Computed values

Within vdW-DF2, the (11-20) surface of TaW2MoN4 (P-6m2) (7.1 Å film) is found to have an electron work function of 4.7 eV.

Within r2SCAN, tetragonal SrCaLa2Co (#123) is found to have a CIELAB lightness L* of 80, a CIE 1976 a* coordinate of -2, a CIE 1976 b* coordinate of 4 and a C* (CIELAB color) of 5.

Within r2SCAN, YMoN3 (Ama2) is found to have a 4d orbital population per Y atom (occupied states) of 1.3, a centroid of the occupied Y 4d PDOS (E_VBM = 0) of -2.78 eV, a 4d orbital population per Mo atom (occupied states) of 3.7, a centroid of the occupied Mo 4d PDOS (E_VBM = 0) of -3.94 eV, a 2p orbital population per N atom (occupied states) of 4.0 and a centroid of the occupied N 2p PDOS (E_VBM = 0) of -2.47 eV.

AcCl3(10-10) with a Ta2AlC(0001) overlayer was studied in r²SCAN+rVV10 (remark: this method failed a lab check: work of separation), where its work of separation W_sep equals 0.93 J/m2.

MnZn2InN (P4/mmm) (on the lattice of MnCo2InN) was studied in PBEsol+DMFT, where its largest lasting magnetic moment of any d shell in the paramagnetic regime equals 1.819 μB, its largest instantaneous d-shell magnetic moment equals 2.469 μB and its mass enhancement factor equals 3.748.

Within r2SCAN, orthorhombic NdPtGa(001) (#62) (Nd termination above Pt) is found to have an electron work function of 2.9 eV.

Within strained cells' levels (r²SCAN, without spin-orbit coupling), triclinic LiMoO2 (#2) is found to have a CBM deformation potential E_def of 2.6 eV.

Nb5VMo2 (C2) (-4.5% uniaxial strain along [100]) was studied in r²SCAN+rVV10, where its volume equals 17 Å^3/atom.

Within r2SCAN, hexagonal ScAl2B6(10-11) (#191) is found to have an E_surf of 1.8 J/m2.

CuVP2S6 (P1) was studied in r²SCAN+rVV10, where its G-modulus equals 21.7 GPa, its E equals 54.3 GPa, its Poisson's coefficient ν equals 0.25, its D_calc equals 3.07 g/cm³, its bulk modulus B equals 28.8 GPa and its universal anisotropy factor A_U equals 3.7.

AgSbTeO6 (P-31c) was studied in r²SCAN+SOC (remark: The undoped crystal's own electrons and holes change the coefficient by 10 μV/K or more up to 10¹⁸ per cm³ at 600 K and up to 10²⁰ at 900 K, and the second set's often at heavier doping and lower temperature too. Those values, of which some even have their sign reversed, hang on the gap, and on giving electrons and holes the same relaxation time. r2SCAN usually makes a gap too narrow. HSE06 gives these bands a gap of 1.85 eV), where its Seebeck coefficient at zero doping and 600 K with 1/τ(E) ∝ DOS(E) equals -498 μV K⁻¹ and its Seebeck coefficient at zero doping and 900 K with 1/τ(E) ∝ DOS(E) equals -323 μV K⁻¹.

RbGaPo2 (I4/mcm) was studied in HSE06, where its computed energy gap equals 1.0 eV.

cubic Ni2Cu2Be3Si (#224) was studied in r2SCAN, where its magnetic moment equals 0.0 Bohr magnetons per atom.

monoclinic Cu2NiGeO4 (#10) (at 300 K) was studied in r²SCAN+U, where its median phonon MFP for thermal transport equals 150 nm, its median phonon group velocity (heat-carrying modes) equals 3.8 km s⁻¹ and its median phonon lifetime (heat-carrying modes) equals 40 ps.

Zr3Si2 in contact with CdSe(000-1) was studied in r2SCAN, where its interfacial energy σ equals -0.27 J/m2.

Within r²SCAN+U and HSE06, monoclinic NaSrCrF6 (#14) is found to have a highest LO frequency of the IR-active modes of 629 cm^-1.

cubic Nb2Ru6B (#225) was studied in BEEF-vdW, where its computed energy gap equals 0.0 eV.

Within r2SCAN, tetragonal Ca2LaGeN (#123) is found to have a mean atoms-in-molecules (AIM) basin volume for Ca of 14.5 Å3, a mean atoms-in-molecules (AIM) basin volume for La of 23.5 Å3, a mean atoms-in-molecules (AIM) basin volume for Ge of 45.7 Å3 and a mean atoms-in-molecules (AIM) basin volume for N of 17.4 Å3.

an AlSb(100)/ZnSnSb2(100) heterostructure, coincidence cell 3 was studied in r²SCAN+rVV10 with HSE06 band edges (remark: not checked against measurements), where its barrier height for holes going from the film to the substrate equals -0.62 eV and its barrier height for electrons going from the substrate to the film equals 0.57 eV.

orthorhombic Li2O (lithium oxide) (#62) (at 300 K) was studied in r2SCAN, where its phonon thermal conductivity (κ_ph) equals 4.0 W/(m·K), its phonon thermal conductivity of the isotopically pure crystal equals 4.0 W/(m·K), its lattice thermal conductivity at a crystallite size of 100 nm equals 3.7 W/(m·K), its thermal diffusivity of the lattice equals 1.0 mm²/s, its volumetric specific heat at constant volume equals 3.89 MJ/(m³ K) and its anharmonic phonon line width in % of frequency (heat-capacity-weighted average) equals 7.0.

tetragonal RaLa2Cr2O7 (#139) was studied in r²SCAN+U, where its energy above hull (E_hull) equals 0.0 meV/atom, its D_calc equals 7.45 g/cm³ and its energy of formation including the spin-orbit interaction equals -3.110 eV per atom.

Within r²SCAN+U, AlCrO3 (R-3) is found to have a G-modulus of 141 GPa, an E of 355 GPa, a Poisson's coefficient ν of 0.26, a D_calc of 4.62 g/cm³, a bulk modulus B of 244 GPa and a universal anisotropy factor A_U of 0.24.

orthorhombic ZnV2O6 (zinc metavanadate) (#38) (+1% biaxial strain in the (001) plane) was studied in PBEsol, where its computed minimum direct energy gap equals 1.591 eV. Experiment gives unstrained ZnV2O6 (C2/m) a smallest direct gap of 2.6 eV (powder, diffuse reflectance).

S on P's site in AsP (C2/m) (in the growth that favours it most) was studied in r²SCAN+rVV10 with HSE06 band edges, where its formation energy at the VBM for charge state -1 equals 0.85 eV.